According to r2SCAN+rVV10, silver platinum bromide (Ag2PtBr5) (space group Cmcm, no. 63) has a field gradient Vzz (Ag) of 5.73 ×10²¹ V/m² and a field gradient's asymmetry (Ag) of 0.97.

At the r²SCAN level, the (331) surface of half-Heusler ZrNiGe (space group F-43m) (no spin) (remark: may be polar) shows a surface energy of 2.30 J/m².

According to r2SCAN+rVV10, C12H28Cs2MgN12O22 (space group P-1, no. 2) has a volume of 9.6 Å³ per atom.

At the r2SCAN+rVV10 level, thallium calcium plutonium sulfide (Tl3CaPu2S6) (space group C2/m, no. 12) shows a net moment of 0.00 μB per atom.

At the r²SCAN level, sodium hexatitanate (Na2Ti6O13) (space group C2/m, no. 12) shows an energy above hull of 0.0 meV/atom, a cohesive energy of 6.36 eV/atom and a density of 3.51 g/cm³.

At the r2SCAN+rVV10 level, BaTeCl6 (space group C2/m) shows a distance to the next valence band of 1.03 eV.

According to r2SCAN+rVV10, NiSb(0001) on Ti2N(110) has a shortest distance across of 2.31 Å.

According to r²SCAN, silver bismuth oxide (Ag2BiO3) (space group Pnn2, no. 34) has a shear modulus of 13.0 GPa, a Young's modulus of 37.4 GPa, a Poisson ratio of 0.44, a density of 8.60 g/cm³, a hydrostatic bulk modulus of 105 GPa and a universal anisotropy index of 5.7.

According to r2SCAN+rVV10, Ca3SbI3 (space group I4_132, no. 214) has a net moment of 0.00 μB per atom.

At the r²SCAN level, UPTe (space group I4/mmm, no. 139) shows a largest spin moment within a sphere of 2.09 μB. In experiments on UPTe (I4/mmm), the ordered moment is 1.44 μB (for U, at liquid helium temperature, by neutron diffraction).

According to r2SCAN with HSE06 band edges, the V_F defect in BaY2Si2O7F2 (space group P-1, no. 2) (site multiplicity 2, Wyckoff letter i, coordinates 0.35, 0.48, 0.07) (remark: further charges may be stable) has a zero phonon line (hole capture at charge 0) of 5.34 eV, a mean phonon energy (hole capture at charge 0) of 39 meV and an emission peak if radiative (hole capture at charge 0) of 3.61 eV.

At the r²SCAN level, Fr2(HF2)F2 (space group P4/mmm) shows a largest spin moment within a sphere of 0.48 μB.

According to r²SCAN, the Ni_V× defect in intermetallic VNi (space group P4/nmm, no. 129) (32-atom supercell) has a mean outward shift of the defect site's first shell of neighbours of -0.008 Å and a largest shift of a host atom of 0.046 Å.

At the PBEsol level, intermetallic PuIn3 (space group Pm-3m, no. 221) shows a volume of 23.8 Å³ per atom.

At the HSE06+D3 level, Be2TeSe (space group I-42d, no. 122) shows a computed least direct gap of 2.82 eV, a computed band gap with spin-orbit coupling of 2.60 eV, a density of 4.99 g/cm³ and an energy above competing phases of 25 meV/atom.

At the r2SCAN+rVV10 level, BaBr3 (space group P21/m) shows a plasma frequency of 3.73 eV, a rms Fermi velocity of 12.5 ×10⁵ m/s, a resistivity times mean free path of 43.9 ×10⁻¹⁶ Ω m², a lowest plasma frequency of 0.03 eV, a highest plasma frequency of 6.46 eV and a resistivity times mean free path along best axis of 14.6 ×10⁻¹⁶ Ω m².

According to r2SCAN+rVV10, C8H8ClN3S (space group P-1) has a bulk modulus of 15 GPa.

At the r2SCAN+D3(BJ) level, zirconium trisulfide (ZrS3) (space group P2_1/m, no. 11) (-3% strain applied along the [010] axis) shows a lowest optical phonon at the zone centre (negative if imaginary) of 83.84 cm⁻¹.

According to HISS, intermetallic CrNi2Ga (space group P4/mmm, no. 123) has a computed band gap of 0.00 eV.

According to r²SCAN, intermetallic Pd2Au (space group C2/c, no. 15) has a density of 14.32 g/cm³, a mean distance to the nearest neighbour of 2.774 Å, a lattice constant a of 8.350 Å, a lattice constant b of 4.873 Å, a lattice constant c of 5.460 Å and a β of the conventional cell of 121.2 °.

At the r²SCAN level, NaMg4SbBi2 (space group P4/mmm) shows a hole mass (harmonic mean over directions) of 0.312 m_e.

According to r²SCAN, hafnium ruthenium boride (Hf2RuB2) (space group P4/mbm, no. 127) has a bulk modulus of 232 GPa.

According to r2SCAN+rVV10, Li5GeS2 (space group P-3m1, no. 164) has a net moment of 0.00 μB per atom.

According to HSE06, rubidium sodium copper sulfide (RbNa2CuS2) (space group I4/mmm, no. 139) has a computed least direct gap of 3.61 eV and a computed band gap with spin-orbit coupling of 3.09 eV.